Simulation summary

Ba2CeYO6 (#14) / r²SCAN / free-carrier plasma frequency: 1.80 eV / √⟨v_F²⟩: 1.99 ×10⁵ m/s / ρλ: 32.5 ×10⁻¹⁶ Ω m² / smallest principal plasma frequency: 1.77 eV / maximum plasma frequency: 1.83 eV / best-axis ρλ: 31.7 ×10⁻¹⁶ Ω m²
Fe5Al4 (#139) / r²SCAN / free-carrier plasma frequency: 4.93 eV / √⟨v_F²⟩: 5.03 ×10⁵ m/s / ρλ: 12.8 ×10⁻¹⁶ Ω m² / smallest principal plasma frequency: 4.71 eV / maximum plasma frequency: 5.35 eV / best-axis ρλ: 11.2 ×10⁻¹⁶ Ω m²
SrMg2Zn4 (#139) / r²SCAN / free-carrier plasma frequency: 4.90 eV / √⟨v_F²⟩: 8.90 ×10⁵ m/s / ρλ: 19.0 ×10⁻¹⁶ Ω m² / smallest principal plasma frequency: 4.78 eV / maximum plasma frequency: 5.12 eV / best-axis ρλ: 17.7 ×10⁻¹⁶ Ω m²
PtInSn (#216) / r²SCAN / free-carrier plasma frequency: 6.94 eV / √⟨v_F²⟩: 11.7 ×10⁵ m/s / ρλ: 12.4 ×10⁻¹⁶ Ω m²
Y5ZnSi2 (#140) / r²SCAN / free-carrier plasma frequency: 1.86 eV / √⟨v_F²⟩: 2.16 ×10⁵ m/s / ρλ: 32.8 ×10⁻¹⁶ Ω m² / smallest principal plasma frequency: 1.43 eV / maximum plasma frequency: 2.05 eV / best-axis ρλ: 27.6 ×10⁻¹⁶ Ω m²
Ti3Fe8Al (R3m) / r²SCAN / free-carrier plasma frequency: 3.19 eV / √⟨v_F²⟩: 2.94 ×10⁵ m/s / ρλ: 15.6 ×10⁻¹⁶ Ω m² / smallest principal plasma frequency: 2.88 eV / maximum plasma frequency: 3.33 eV / best-axis ρλ: 14.2 ×10⁻¹⁶ Ω m²
CaScAg2 (#123) / r²SCAN / free-carrier plasma frequency: 5.03 eV / √⟨v_F²⟩: 5.25 ×10⁵ m/s / ρλ: 10.8 ×10⁻¹⁶ Ω m² / smallest principal plasma frequency: 4.48 eV / maximum plasma frequency: 5.28 eV / best-axis ρλ: 10.3 ×10⁻¹⁶ Ω m²
SrCa2Au2 (P4/mbm) / r²SCAN / free-carrier plasma frequency: 3.35 eV / √⟨v_F²⟩: 4.02 ×10⁵ m/s / ρλ: 19.1 ×10⁻¹⁶ Ω m² / smallest principal plasma frequency: 2.97 eV / maximum plasma frequency: 4.00 eV / best-axis ρλ: 14.3 ×10⁻¹⁶ Ω m²
LaYAsTe (#160) / r2SCAN+rVV10 / free-carrier plasma frequency: 3.78 eV / √⟨v_F²⟩: 6.17 ×10⁵ m/s / ρλ: 22.0 ×10⁻¹⁶ Ω m² / smallest principal plasma frequency: 3.23 eV / maximum plasma frequency: 4.02 eV / best-axis ρλ: 19.6 ×10⁻¹⁶ Ω m²
ZrNiAl-type HfRuP / r²SCAN / free-carrier plasma frequency: 2.99 eV / √⟨v_F²⟩: 2.61 ×10⁵ m/s / ρλ: 16.2 ×10⁻¹⁶ Ω m² / smallest principal plasma frequency: 1.95 eV / maximum plasma frequency: 4.37 eV / best-axis ρλ: 7.89 ×10⁻¹⁶ Ω m²
Ta2Nb5Mo (I4/mmm) / r²SCAN / free-carrier plasma frequency: 7.23 eV / √⟨v_F²⟩: 5.46 ×10⁵ m/s / ρλ: 5.48 ×10⁻¹⁶ Ω m² / smallest principal plasma frequency: 6.55 eV / maximum plasma frequency: 7.55 eV / best-axis ρλ: 4.94 ×10⁻¹⁶ Ω m²
Gd2Al3Ge4 (#64) / r²SCAN / free-carrier plasma frequency: 3.49 eV / √⟨v_F²⟩: 5.78 ×10⁵ m/s / ρλ: 26.3 ×10⁻¹⁶ Ω m² / smallest principal plasma frequency: 2.02 eV / maximum plasma frequency: 4.88 eV / best-axis ρλ: 16.5 ×10⁻¹⁶ Ω m²
Sr2Au5Al (#107) / r²SCAN / free-carrier plasma frequency: 4.86 eV / √⟨v_F²⟩: 7.51 ×10⁵ m/s / ρλ: 17.0 ×10⁻¹⁶ Ω m² / smallest principal plasma frequency: 3.34 eV / maximum plasma frequency: 5.46 eV / best-axis ρλ: 14.0 ×10⁻¹⁶ Ω m²
Mg4PdPt (#12) / r²SCAN / free-carrier plasma frequency: 6.62 eV / √⟨v_F²⟩: 9.52 ×10⁵ m/s / ρλ: 11.1 ×10⁻¹⁶ Ω m² / smallest principal plasma frequency: 6.45 eV / maximum plasma frequency: 6.78 eV / best-axis ρλ: 10.5 ×10⁻¹⁶ Ω m²
LaCu2Sn (Pmmn) / r²SCAN / free-carrier plasma frequency: 4.03 eV / √⟨v_F²⟩: 5.62 ×10⁵ m/s / ρλ: 17.9 ×10⁻¹⁶ Ω m² / smallest principal plasma frequency: 2.83 eV / maximum plasma frequency: 4.54 eV / best-axis ρλ: 14.6 ×10⁻¹⁶ Ω m²
MnSi (P21/c) / r²SCAN / free-carrier plasma frequency: 2.78 eV / √⟨v_F²⟩: 2.76 ×10⁵ m/s / ρλ: 19.1 ×10⁻¹⁶ Ω m² / smallest principal plasma frequency: 2.20 eV / maximum plasma frequency: 3.21 eV / best-axis ρλ: 15.1 ×10⁻¹⁶ Ω m² [experiment: MnSi (P213): plasma energy 2.32 eV (from 10 to 300 K, by infrared reflectance and ellipsometry, on a single crystal)]